crystal & space group & system & method & remark & result & observed \\
\hline
potassium vanadium trifluoride (KVF$_{3}$) & Pm$\bar{3}$m, #221 & on the lattice of KMgF3 & MACE-MPA-0+D3(BJ) (machine-learned potential) & without LO-TO splitting & top optical phonon 650 cm⁻¹ & - \\
Mn$_{4}$AsTe$_{3}$ & P$\bar{6}$m2, #187 & double counting: following, kelvin: 600 & PBEsol+DMFT at 600 K, paramagnetic & - & paramagnet's gap by DMFT 0.0 eV; paramagnet's largest lasting local moment along one axis by DMFT 4.7 μB; largest instantaneous local moment along one axis by DMFT 4.73 μB & - \\
spinel Rh$_{2}$CuS$_{4}$ & - & - & r2SCAN meta-GGA & - & density 5.61 g/cm³; energy above competing phases -46 meV/atom; cohesive energy 4.38 eV/atom; states at Fermi level 0.75 per eV per atom & density = 5.48 g/cm³ (cuprorhodisite) \\
Tl3PbF5 & P4/nmm & - & HSE06 hybrid DFT & - & calculated band gap 3.48 eV & - \\
YB6 & Pm-3m & at 10 GPa & r2SCAN meta-GGA & - & resistivity at 300 K 27.0 μΩ cm & YB6 (Pm-3m) at ambient pressure: resistivity = 40.5 μΩ cm (polycrystal, 295 K) \\
ordered Ga$_{0.5}$Al$_{0.5}$As & F$\bar{4}$3m, #216 & - & DFT (PBE) & - & calculated widest gap near the Fermi level 0.628 eV; calculated gap between filled and empty levels 0.628 eV & - \\
titanium ditelluride (TiTe$_{2}$) & - & isolated sheet, two layers, parallel, Te over Te & DFT-LDA & - & density of states within about 0.2 eV of the Fermi level 0.498 states/eV per atom; binding energy of the two layers 0.135 J/m² & - \\
cobalt trifluoride (CoF$_{3}$) & I4/m, #87 & - & r2SCAN+U & - & energy above competing phases 9 meV/atom & - \\
Mn2Ir4P & I4/mmm & - & r2SCAN meta-GGA & - & root-mean-square Fermi velocity 3.79 10⁵ m/s & - \\
Cu3PS4 & Pmn21 & - & DD-r2SCANH with spin-orbit coupling & - & calculated band gap 2.17 eV & - \\
Ni$_{9}$Zn$_{3}$Na$_{4}$O$_{16}$ & P2/m, #10 & - & r2SCAN meta-GGA & - & calculated band gap 0.00 eV & - \\
Pd$_{8}$Ca$_{2}$B$_{2}$H & Cmmm, #65 & - & r2SCAN+rVV10 & - & energy of formation -0.51 eV per atom & - \\
ordered CdS$_{0.5}$Se$_{0.5}$ & P$\bar{4}$m2, #115 & +1% uniaxial strain along [001] & GLLB-SC & - & mean electron mass 0.13 electron masses & - \\
CaBC7 & P-6m2 & wavelength: 633, thickness: 10 & DFT (PBEsol) & - & least plasma energy over polarisations 2.82 eV; ratio of the second-greatest to the greatest of the three principal plasma energies 1; width of the clear window above the lowest plasmon 0.00 eV; reflectance at 633 nm 11 %; plasmonic quality −ε1/ε2 at 633 nm 0.00; lightness L* 50 & - \\
rubidium borohydride (RbBH$_{4}$) & Fm$\bar{3}$m, #225 & - & HSE06 hybrid DFT & - & calculated least direct gap 6.78 eV & - \\
ordered Rb$_{0.4}$Na$_{1.6}$O & I4/mmm, #139 & - & DFT (PBE) & - & energy of formation -1.13 eV per atom & - \\
sodium tellurite (Na$_{2}$TeO$_{3}$) & P$\bar{3}$, #147 & - & r2SCAN meta-GGA & - & density 4.06 g/cm³; energy above competing phases 47 meV/atom; cohesive energy 3.74 eV/atom & - \\
Ni$_{7}$V$_{2}$Ti & C2/m, #12 & - & r2SCAN meta-GGA & - & calculated band gap 0.00 eV & - \\
AgCl$_{3}$ & P$\bar{4}$2$_{1}$m, #113 & - & DFT (PBE) & - & energy of formation -0.22 eV per atom & - \\
AlBNAs & R3m & - & PET-OMat-S (machine-learned potential) & - & elastic constant C44 67.75 GPa; Poisson's ratio (Hill average) 0.223; longitudinal speed of sound in a polycrystal 8.090 km/s; transverse speed of sound in a polycrystal 4.830 km/s; elastic Debye temperature 682.5 K & - \\
ordered In$_{0.5}$Al$_{0.5}$N & P3m1, #156 & - & DFT (PBEsol) & - & bulk modulus 162 GPa & - \\
Mo$_{3}$Te$_{2}$Br$_{2}$ & R3, #146 & - & a learned potential, quasi-harmonic to first order, on a structure that the potential relaxed and DFT didn't & - & mean linear thermal expansion at 300 K by a learned potential 10.7 10⁻⁶/K; mean linear thermal expansion from 300 to 1000 K by a learned potential 11.1 10⁻⁶/K; mean Grüneisen parameter at 300 K by a learned potential 0.76; thermal pressure coefficient at 300 K by a learned potential 1.20 MPa/K; thermal expansion along a at 300 K by a learned potential 11.0 10⁻⁶/K; thermal expansion along b at 300 K by a learned potential 11.0 10⁻⁶/K & - \\
Li2Ni3P3 & P4/nmm & - & r2SCAN meta-GGA & - & volume 12.9 Å³ per atom & - \\
NiP$_{2}$SnSe$_{6}$ & C2, #5 & isolated sheet, 1 layer & rev-vdW-DF2 & - & cleavage energy 0.29 J/m² & - \\